DFT results

PBEsol predicts that La3Sn (Pm-3m) has a mean linear thermal expansion coefficient at 300 K of 11.60 10⁻⁶/K, a mean Grüneisen parameter at 300 K of 1.220, a heat capacity at constant pressure at 300 K of 103.20 J/(mol K) and an entropy at 298.15 K of 205.44 J/(mol K).
PBEsol gives Hf2TiIr9 (P-3m1, trigonal) a mean linear thermal expansion coefficient at 300 K of 6.541 10⁻⁶/K, a mean Grüneisen parameter at 300 K of 2.266, a heat capacity at constant pressure at 300 K of 295.9 J/(mol K) and an entropy at 298.15 K of 420.0 J/(mol K).
PET-OMAD-S (machine-learned potential) predicts that fergusonite YNbO4 (C2/c, monoclinic) has a mean linear thermal expansion coefficient at 300 K of 8.941 10⁻⁶/K, a mean Grüneisen parameter at 300 K of 1.509, a heat capacity at constant pressure at 300 K of 116.40 J/(mol K) and an entropy at 298.15 K of 113.88 J/(mol K).
PET-OMAD-S (machine-learned potential) predicts that InTe (Fm-3m) has a mean linear thermal expansion coefficient at 300 K of 25.68 10⁻⁶/K, a mean Grüneisen parameter at 300 K of 2.480, a heat capacity at constant pressure at 300 K of 52.04 J/(mol K) and an entropy at 298.15 K of 99.94 J/(mol K). Measurements on InTe (I4/mcm) find a heat capacity of 50.68 J/(mol K) (298.15 K, adiabatic calorimetry) and a standard entropy of 105.7 J/(mol K) (298 K).
PET-OMAD-S (machine-learned potential) gives B2 YZn a mean linear thermal expansion coefficient at 300 K of 13.26 10⁻⁶/K, a mean Grüneisen parameter at 300 K of 1.275, a heat capacity at constant pressure at 300 K of 49.36 J/(mol K) and an entropy at 298.15 K of 84.90 J/(mol K).
PBEsol predicts that wurtzite AlAs (P63mc, hexagonal) has a mean linear thermal expansion coefficient at 300 K of 3.586 10⁻⁶/K, a mean Grüneisen parameter at 300 K of 0.486, a heat capacity at constant pressure at 300 K of 44.24 J/(mol K) and an entropy at 298.15 K of 55.88 J/(mol K). When AlAs (F-43m) is measured, the linear thermal expansion coefficient is 5.2 10⁻⁶/K (300 K), the Grüneisen parameter is 0.66 (high-temperature value, thermal expansion) and the heat capacity is 45.8 J/(mol K) (298.15 K). When AlAs (cubic, F-43m) is measured, the standard entropy is 60.2 J/(mol K) (298 K).
PET-OMAD-S (machine-learned potential) gives beta-CoGa (at a pressure of 9 GPa) a mean linear thermal expansion coefficient at 300 K of 10.54 10⁻⁶/K, a mean Grüneisen parameter at 300 K of 2.059, a heat capacity at constant pressure at 300 K of 46.54 J/(mol K) and an entropy at 298.15 K of 54.08 J/(mol K).
r2SCAN predicts that Mg2TeSe (P-4m2, tetragonal) has a mean linear thermal expansion coefficient at 300 K of 6.104 10⁻⁶/K, a mean Grüneisen parameter at 300 K of 0.615, a heat capacity at constant pressure at 300 K of 93.16 J/(mol K) and an entropy at 298.15 K of 139.48 J/(mol K).
r2SCAN gives Ca2WSeO8 (I-4, tetragonal) a mean linear thermal expansion coefficient at 300 K of 11.75 10⁻⁶/K, a mean Grüneisen parameter at 300 K of 1.302, a heat capacity at constant pressure at 300 K of 224.6 J/(mol K) and an entropy at 298.15 K of 232.9 J/(mol K).
PET-OMAD-S (machine-learned potential) predicts that beta-Ga2O3 has a mean linear thermal expansion coefficient at 300 K of 5.904 10⁻⁶/K, a mean Grüneisen parameter at 300 K of 0.989, a heat capacity at constant pressure at 300 K of 94.00 J/(mol K) and an entropy at 298.15 K of 91.00 J/(mol K). In experiments on it, the linear thermal expansion coefficient is 7 10⁻⁶/K, the heat capacity is 22.433 cal/(mol K) (298 K) and the standard entropy is 20.31 cal/(mol K) (β, 298 K).
PET-OMAD-S (machine-learned potential) gives HfTiO4 (I41/amd, tetragonal) a mean linear thermal expansion coefficient at 300 K of 3.494 10⁻⁶/K, a mean Grüneisen parameter at 300 K of 0.807, a heat capacity at constant pressure at 300 K of 113.22 J/(mol K) and an entropy at 298.15 K of 121.26 J/(mol K).
PBEsol predicts that antifluorite Mg2Ge (Fm-3m) has a mean linear thermal expansion coefficient at 300 K of 15.31 10⁻⁶/K, a mean Grüneisen parameter at 300 K of 1.371, a heat capacity at constant pressure at 300 K of 70.65 J/(mol K) and an entropy at 298.15 K of 89.01 J/(mol K). As measured, it has a linear thermal expansion coefficient of 15 10⁻⁶/K (300 K), a Grüneisen parameter of 1.46 (polycrystal, 295 K, macroscopic value from thermal expansion and calorimetry), a heat capacity of 16.62 cal/(mol K) (298 K) and a standard entropy of 20.67 cal/(mol K) (298 K).
PET-OMAD-S (machine-learned potential) predicts that Pd (Fm-3m) has a mean linear thermal expansion coefficient at 300 K of 13.07 10⁻⁶/K, a mean Grüneisen parameter at 300 K of 2.966, a heat capacity at constant pressure at 300 K of 24.66 J/(mol K) and an entropy at 298.15 K of 35.59 J/(mol K). Measurements on it find a linear thermal expansion coefficient of 11.6 10⁻⁶/K (fcc, 293 to 373 K), a Grüneisen parameter of 2.2 (fcc, low-temperature limit, electronic), a heat capacity of 6.21 cal/(mol K) (fcc) and a standard entropy of 9.05 cal/(mol K) (298 K).
PBEsol predicts that B1 MgO has a mean linear thermal expansion coefficient at 300 K of 10.73 10⁻⁶/K, a mean Grüneisen parameter at 300 K of 1.571, a heat capacity at constant pressure at 300 K of 37.68 J/(mol K) and an entropy at 298.15 K of 27.38 J/(mol K). When MgO (Fm-3m) is measured, the linear thermal expansion coefficient is 10.5 10⁻⁶/K (300 K, handbook value), the Grüneisen parameter is 1.54 (NaCl structure, thermodynamic), the heat capacity is 37.8 J/(mol K) and the standard entropy is 26.94 J/(mol K) (298.15 K).
PBEsol gives Ba2TaNbO6 (Fm-3m, cubic) a mean linear thermal expansion coefficient at 300 K of 6.468 10⁻⁶/K, a mean Grüneisen parameter at 300 K of 1.474, a heat capacity at constant pressure at 300 K of 206.1 J/(mol K) and an entropy at 298.15 K of 226.2 J/(mol K).
PBEsol gives rock salt CaTe (Fm-3m, cubic) a mean linear thermal expansion coefficient at 300 K of 15.57 10⁻⁶/K, a mean Grüneisen parameter at 300 K of 1.477, a heat capacity at constant pressure at 300 K of 49.22 J/(mol K) and an entropy at 298.15 K of 80.76 J/(mol K). Measurements on it find a standard entropy of 77 J/(mol K) (cubic).